| Element | First ionization energy (eV) |
|---|---|
| bismuth | 7.29 |
| polonium | 8.42 |
| astatine | 9.32 |
| radon | 10.75 |